{"compound": "monoclinic MgZnAs₂", "space_group": "P2₁/c, no. 14", "method": "r2SCAN+rVV10", "volume [Å³ per atom]": 20.5}
{"compound": "NaBaP3O9", "space_group": "P212121", "method": "HSE", "lattice constant a [Å]": 5.854, "lattice constant b [Å]": 11.161, "lattice constant c [Å]": 12.374, "experiment": "a = 5.785, b = 11.055, c = 12.278 Å (diffraction, on the paper's own axes)"}
{"compound": "Ni2(TeO3)Cl2", "space_group": "P21/m", "method": "r2SCAN+U+rVV10", "electron mass within layers [m_e]": 6.9, "electron density of states mass [m_e]": 3.8, "effective density of conduction states at 300 K [per cm³]": 1.9e+20, "distance to the next conduction band of its spin [eV]": 0.01, "hole mass [m_e]": 2.2, "hole mass within layers [m_e]": 2.1}
{"compound": "tetragonal In₃Bi", "space_group": "P4/mmm, no. 123", "method": "r2SCAN+rVV10", "remark": "elastically unstable", "density [g/cm³]": 8.30}
{"compound": "GaV4N3", "space_group": "P63/mmc", "method": "r²SCAN", "density [g/cm³]": 6.65, "cohesive energy [eV/atom]": 5.51, "states at Fermi level [per eV per atom]": 0.504}
{"compound": "cubic Y₂InTe₄", "space_group": "Fd3̄m, no. 227", "method": "r2SCAN+rVV10", "elastic constant (C11) [GPa]": 47.9, "elastic constant (C12) [GPa]": 33.2, "elastic constant (C44) [GPa]": 12.4}
{"compound": "orthorhombic silver selenate", "space_group": "Fddd, no. 70", "system": "lithium dopant on a silver site, 1 in every 8 substituted", "method": "r2SCAN+D3(BJ)+SOC", "substitution energy [eV]": -3.36}
{"compound": "(Ga₀.₉₃₇₅Dy₀.₀₆₂₅)₂O₃", "space_group": "C2/m, no. 12", "system": "statistically disordered mixed crystal", "method": "r²SCAN", "formation energy [eV per atom]": -2.17}
{"compound": "NbW4", "space_group": "I4/m", "method": "HSE", "remark": "without LO-TO splitting", "highest zone-center phonon [cm⁻¹]": 269}
{"compound": "InAsP (12.5% P)/InGaAs (25% In) heterojunction grown on InP(001)", "method": "HSE06 + SOC", "electron barrier from the first layer into the second [eV]": 0.170, "hole barrier from the first layer into the second [eV]": -0.009, "calculated first layer's gap [eV]": 0.447, "calculated second layer's gap [eV]": 0.609}
{"compound": "monoclinic La(SeO₃)F", "space_group": "P2₁/m, no. 11", "system": "p-type carriers", "method": "r2SCAN + SOC", "Seebeck coefficient at 600 K (doping 1e+18 per cm³) [μV/K]": 729, "Seebeck coefficient at 600 K (doping 1e+19 per cm³) [μV/K]": 530, "Seebeck coefficient at 600 K (doping 1e+20 per cm³) [μV/K]": 334, "Seebeck coefficient at 600 K (doping 1e+21 per cm³) [μV/K]": 149}
{"compound": "PtN2S2", "space_group": "C2/m", "system": "holes", "method": "r2SCAN + SOC", "Seebeck coefficient at 900 K (doping 1e+18 per cm³) [μV/K]": 866, "Seebeck coefficient at 900 K (doping 1e+19 per cm³) [μV/K]": 668, "Seebeck coefficient at 900 K (doping 1e+20 per cm³) [μV/K]": 470, "Seebeck coefficient at 900 K (doping 1e+21 per cm³) [μV/K]": 270}
{"compound": "a-Al₀.₃₈K₀.₂₅Ca₀.₂₁Si₀.₁₆O₁.₂₃", "method": "r2SCAN+rVV10", "remark": "a learned potential made the glass", "density [g/cm³]": 2.64}
{"compound": "rhombohedral Y₂AuZn₁₆", "space_group": "R3m, no. 160", "method": "r²SCAN", "elastic constant (C11) [GPa]": 177, "elastic constant (C12) [GPa]": 66.4, "elastic constant (C13) [GPa]": 52.8, "elastic constant (C33) [GPa]": 186, "elastic constant (C44) [GPa]": 51.7, "elastic constant (C14) [GPa]": -3.3}
{"compound": "K2(OH)Br", "space_group": "P21/m", "method": "HSE", "calculated least direct gap [eV]": 5.17, "calculated band gap with spin-orbit coupling [eV]": 5.16}
{"compound": "NbMoSi4", "space_group": "P4/mmm", "method": "HSE", "formation energy [eV per atom]": -0.52}
{"compound": "amorphous silicon calcium oxynitride (Ca/(Si+Ca) = 0.31, N/(N+O) = 0.1)", "method": "r2SCAN+rVV10", "remark": "a learned potential made the glass", "density [g/cm³]": 2.704, "Young's modulus [GPa]": 79.893, "mean coordination of the cations": 4.664, "mean bond length [Å]": 1.951, "formation energy [eV/atom]": -2.903}
{"compound": "RbClF2", "space_group": "P63/mmc", "method": "r2SCAN shifted to the HSE06 gap", "onset of direct absorption at 1 per μm [eV]": 6.04, "calculated onset above band gap [eV]": 0.73, "onset of direct absorption at 10 per μm [eV]": 7.23, "direct absorption at 589 nm [per μm]": 0.00, "efficiency of an ideal solar cell 0.5 μm thick by direct absorption [%]": 0.0}
{"compound": "Rh3ZnIn3", "space_group": "R-3m", "method": "r²SCAN", "volume [Å³ per atom]": 17.6}
{"compound": "ScPdPt2", "space_group": "P4/mmm", "method": "r²SCAN", "plasma frequency [eV]": 4.75, "rms Fermi velocity [×10⁵ m/s]": 4.20, "resistivity times mean free path [×10⁻¹⁶ Ω m²]": 10.3, "lowest plasma frequency [eV]": 4.42, "highest plasma frequency [eV]": 4.91, "resistivity times mean free path along best axis [×10⁻¹⁶ Ω m²]": 9.70}
{"compound": "tetragonal lanthanum oxychloride (001)/cubic barium stannate (100)", "method": "r2SCAN+rVV10 with HSE06 band edges", "valence offset (film less substrate) [eV]": -1.93, "conduction offset (film less substrate) [eV]": 1.09}
{"compound": "tetragonal Ti₂TaIr", "space_group": "P4₂/mmc, no. 131", "method": "r²SCAN", "electrons per atom (filled shells, Ti 3d)": 2.9, "band centre from the Fermi level (filled shells, Ti 3d) [eV]": -1.51, "electrons per atom (filled shells, Ta 5d)": 4.1, "band centre from the Fermi level (filled shells, Ta 5d) [eV]": -2.22, "electrons per atom (filled shells, Ir 5d)": 7.9, "band centre from the Fermi level (filled shells, Ir 5d) [eV]": -3.28}
{"compound": "tetragonal Fe₃Co₄Al", "space_group": "P4/mbm, no. 127", "system": "double counting: fixed, kelvin: 600", "method": "PBEsol+DMFT at 600 K with a fixed double counting, paramagnetic", "paramagnet's gap by DMFT [eV]": 0.0, "paramagnet's largest lasting local moment along one axis by DMFT [μB]": 2.50, "largest instantaneous local moment along one axis by DMFT [μB]": 2.71}
{"compound": "tetragonal Mo₂RhNi", "space_group": "I4/mmm, no. 139", "method": "HSE", "remark": "doubtful: it includes the strain energy of another functional's geometry", "formation energy [eV per atom]": -0.01}